## Ir-Co compound Ir₃Co₂ [I4/mmm, #139]
PBEsol+DMFT results
γ: 31.545 mJ/(mol K²)

## V6C3N2 [C2/m], on the lattice of Ti6C3N2
PBEsol+DMFT results
γ: 27.17 mJ/(mol K²)

## Sc-Zn compound Sc₂Zn₃ [Cmcm, #63]
DFT-r2SCAN results
hull distance: 34 meV/atom
cohesive energy per atom: 2.87 eV per atom
density of states at the Fermi level: 0.57 per eV per atom
Sommerfeld parameter γ from the bare DOS at E_F: 6.70 mJ/(mol K²)
ρ_calc: 5.30 g/cm³

## Mg-Zr compound Mg₄Zr [I4/mmm, #139]
DFT-r2SCAN results
hull distance: 16 meV/atom
cohesive energy per atom: 2.50 eV per atom
density of states at the Fermi level: 0.48 per eV per atom
Sommerfeld parameter γ from the bare DOS at E_F: 5.70 mJ/(mol K²)
ρ_calc: 2.81 g/cm³

## Ba-La-Ir compound BaLa₃Ir [C2/m, #12]
DFT-r2SCAN results
hull distance: 58 meV/atom
cohesive energy per atom: 4.56 eV per atom
density of states at the Fermi level: 0.85 per eV per atom
Sommerfeld parameter γ from the bare DOS at E_F: 10.05 mJ/(mol K²)
ρ_calc: 6.11 g/cm³
ΔE_f with SOC: -0.356 eV per atom

## potassium palladium sulfide (K₂Pd₃S₄) [Fddd, #70]
DFT-r2SCAN results
heat capacity at 50 K and constant volume: 73.8 J/(mol K)
heat capacity at 100 K and constant volume: 135.0 J/(mol K)
heat capacity at 200 K and constant volume: 190.8 J/(mol K)
heat capacity at 298 K and constant volume: 207.9 J/(mol K)
heat capacity at 600 K and constant volume: 220.5 J/(mol K)
heat capacity at 1000 K and constant volume: 223.2 J/(mol K)

## rhodium iridium boride (RhIr₅B₄) [C2/m, #12]
DFT-r2SCAN results
hull distance: 6 meV/atom
cohesive energy per atom: 6.84 eV per atom
density of states at the Fermi level: 0.33 per eV per atom
Sommerfeld parameter γ from the bare DOS at E_F: 7.8 mJ/(mol K²)
ρ_calc: 15.77 g/cm³
ΔE_f with SOC: -0.244 eV per atom

## zirconium osmium phosphide (ZrOsP) [Pnma, #62]
DFT-r2SCAN results
hull distance: 11 meV/atom
cohesive energy per atom: 6.76 eV per atom
density of states at the Fermi level: 0.53 per eV per atom
Sommerfeld parameter γ from the bare DOS at E_F: 3.75 mJ/(mol K²)
ρ_calc: 11.25 g/cm³
ΔE_f with SOC: -1.016 eV per atom

## Ti-Cu-Al compound Ti₂CuAl₃ [Cmmm, #65]
PBEsol+DMFT results
γ: 9.396 mJ/(mol K²)

## zirconium titanium platinum silicide (ZrTiPt₂Si₂) [Pmc2₁, #26]
PBEsol+DMFT results
γ: 1.896 mJ/(mol K²)

## TlGeI3 [Pnma]
r2SCAN+rVV10 results
vibrational entropy S_vib at T = 50 K: 79.0 J/(mol K)
vibrational entropy S_vib at T = 100 K: 151.0 J/(mol K)
vibrational entropy S_vib at T = 200 K: 233.0 J/(mol K)
vibrational entropy S_vib at T = 298 K: 282.0 J/(mol K)
vibrational entropy S_vib at T = 600 K: 368.5 J/(mol K)
vibrational entropy S_vib at T = 1000 K: 432.0 J/(mol K)

## lanthanum iron gold nitride (La₂FeAuN) [P4/mmm, #123]
DFT-r2SCAN results
hull distance: 93 meV/atom
cohesive energy per atom: 5.03 eV per atom
density of states at the Fermi level: 0.54 per eV per atom
Sommerfeld parameter γ from the bare DOS at E_F: 6.40 mJ/(mol K²)
ρ_calc: 8.64 g/cm³
ΔE_f with SOC: -0.888 eV per atom

## RuO2 [Pa-3]
PBEsol+DMFT results
γ: 9.126 mJ/(mol K²)
expt.: RuO2 (P42/mnm): Sommerfeld coefficient = 5.13 mJ/(mol K²) (from 1.1 to 10 K, from the heat capacity, on a single crystal)

## SrCoSi [P4/nmm]
r2SCAN+rVV10, harmonic, at constant volume results
harmonic heat capacity C_V at 298 K (r2SCAN): 66.9 J/(mol K)

## Fe-Ru-Al compound FeRu₅Al₄ [P4/mmm, #123]
DFT-r2SCAN results
hull distance: 25 meV/atom
cohesive energy per atom: 5.62 eV per atom
density of states at the Fermi level: 0.77 per eV per atom
Sommerfeld parameter γ from the bare DOS at E_F: 18.0 mJ/(mol K²)
ρ_calc: 8.42 g/cm³

## zirconium vanadium nitride (ZrV₃N₄) [Pm-3m, #221]
PBEsol+DMFT results
γ: 34.072 mJ/(mol K²)

## BaSbSe₂F [P-1, #2]
r2SCAN+rVV10 results
heat capacity at 50 K and constant volume: 52.0 J/(mol K)
heat capacity at 100 K and constant volume: 89.5 J/(mol K)
heat capacity at 200 K and constant volume: 113.0 J/(mol K)
heat capacity at 298 K and constant volume: 119.0 J/(mol K)
heat capacity at 600 K and constant volume: 123.5 J/(mol K)
heat capacity at 1000 K and constant volume: 124.0 J/(mol K)

## Hf₄ZnC₂N [R-3m, #166]
r2SCAN, quasi-harmonic to first order, at constant pressure, with the electrons' part, if any results
r2SCAN isobaric heat capacity at 300 K: 166.4 J/(mol K)

## PdNiTe4 [P2/m], +2.25% shear strain between [001] and [010]
PBEsol+DMFT results
γ: 7.056 mJ/(mol K²)

## Ir-Rh-Pt compound IrRh₂Pt [P4/mmm, #123]
PBEsol+DMFT results
γ: 10.364 mJ/(mol K²)

## AgTeO₃ [P2₁/m, #11]
DFT-r2SCAN results
vibrational entropy S_vib at T = 50 K: 22.5 J/(mol K)
vibrational entropy S_vib at T = 100 K: 50.5 J/(mol K)
vibrational entropy S_vib at T = 200 K: 97.5 J/(mol K)
vibrational entropy S_vib at T = 298 K: 134.5 J/(mol K)
vibrational entropy S_vib at T = 600 K: 211.0 J/(mol K)
vibrational entropy S_vib at T = 1000 K: 272.5 J/(mol K)

## Ba-Au-In compound BaAu₉In₂ [R-3m, #166]
DFT-r2SCAN results
hull distance: 64 meV/atom
cohesive energy per atom: 3.41 eV per atom
density of states at the Fermi level: 0.34 per eV per atom
Sommerfeld parameter γ from the bare DOS at E_F: 9.5 mJ/(mol K²)
ρ_calc: 13.94 g/cm³
ΔE_f with SOC: -0.277 eV per atom

## SrMn2O3 [Immm], element: O
harmonic phonons (r2SCAN+U, with PBEsol+U's Born charges) results
upper limit over lower limit of the lowest-frequency gap in the r2SCAN+U phonon spectrum (set to 1 without a gap): 1.06
zero-point energy (r2SCAN+U): 48.8 meV/atom
vibrational contribution to the entropy at T = 298 K from r2SCAN with a Hubbard U correction: 149.4 J/(mol K)
vibrational heat capacity C_v at 298 K from r2SCAN+U harmonic phonons: 128.4 J/(mol K)
average phonon frequency of O (r2SCAN+U): 348 cm-1
O mean force constant ⟨F⟩ from r2SCAN+U: 130 N/m

## Ba2FeO4 [P21/c]
r2SCAN+U results
heat capacity at 50 K and constant volume: 43.4 J/(mol K)
heat capacity at 100 K and constant volume: 86.8 J/(mol K)
heat capacity at 200 K and constant volume: 127.4 J/(mol K)
heat capacity at 298 K and constant volume: 146.3 J/(mol K)
heat capacity at 600 K and constant volume: 165.9 J/(mol K)
heat capacity at 1000 K and constant volume: 171.5 J/(mol K)

## α-cristobalite SiO2 [P41212]
DFT-PBEsol results
wavenumber of the lowest-lying optical phonon at the Brillouin zone centre (negative if imaginary): 45.45 cm-1
mean coefficient of linear thermal expansion at T = 300 K: 29.46 ppm/°C
basal-plane linear expansion coefficient α_⊥ at 300 K: 21.38 ppm/°C
linear thermal expansion coefficient parallel to the c axis at 300 K: 45.61 ppm/°C
heat-capacity-weighted average of the mode Grüneisen parameters at 300 K: 0.655
isobaric heat capacity at 300 K: 46.17 J/(mol K)
expt.: linear thermal expansion coefficient = 12.5 10⁻⁶/K (α-cristobalite, 293 to 373 K), linear thermal expansion coefficient = 52.7 10⁻⁶/K (low cristobalite, along c, 301 to 491 K), heat capacity = 45 J/(mol K) (low cristobalite, 298 K); SiO2 (α-quartz, P3121): Grüneisen parameter = 0.69 (single crystal, 298 K)

## Y₈BiAs₃Te₄ [R-3m, #166]
r2SCAN+rVV10 results
hull distance: 27 meV/atom
cohesive energy per atom: 5.19 eV per atom
density of states at the Fermi level: 0.37 per eV per atom
Sommerfeld parameter γ from the bare DOS at E_F: 13.9 mJ/(mol K²)
ρ_calc: 6.23 g/cm³
ΔE_f with SOC: -1.650 eV per atom

## Ti-Ni-Ag compound Ti₂Ni₂Ag [P4/mbm, #127]
DFT-r2SCAN results
hull distance: 40 meV/atom
cohesive energy per atom: 4.59 eV per atom
density of states at the Fermi level: 0.83 per eV per atom
Sommerfeld parameter γ from the bare DOS at E_F: 9.80 mJ/(mol K²)
ρ_calc: 7.56 g/cm³

## MgZn2S3 [Cmc21]
DFT-r2SCAN results
heat capacity at 50 K and constant volume: 31.8 J/(mol K)
heat capacity at 100 K and constant volume: 72.6 J/(mol K)
heat capacity at 200 K and constant volume: 118.2 J/(mol K)
heat capacity at 298 K and constant volume: 133.8 J/(mol K)
heat capacity at 600 K and constant volume: 145.2 J/(mol K)
heat capacity at 1000 K and constant volume: 148.2 J/(mol K)

## Sc-Ni-Al compound Sc₃NiAl₅ [P-62m, #189]
PBEsol+DMFT results
γ: 7.659 mJ/(mol K²)

## V₄In₂CO [P-3m1, #164]
PBEsol+DMFT results
γ: 13.872 mJ/(mol K²)

## titanium beryllium boride (Ti₅Be₂B₈) [Amm2, #38], temperature: 300
PET-OMAD, anharmonic (SCPH), at 300 K, on a structure that the potential relaxed and DFT didn't results
volume at 300 K from SCPH with a machine-learned potential: 8.92 Å³/atom
SCPH vibrational entropy S_vib at 300 K (MLIP): 152 J/(mol K)

## hafnium titanium nitride (HfTi₄N₄) [I4/m, #87]
DFT-r2SCAN results
hull distance: 47 meV/atom
cohesive energy per atom: 6.68 eV per atom
density of states at the Fermi level: 0.48 per eV per atom
Sommerfeld parameter γ from the bare DOS at E_F: 10.17 mJ/(mol K²)
ρ_calc: 7.18 g/cm³
ΔE_f with SOC: -1.765 eV per atom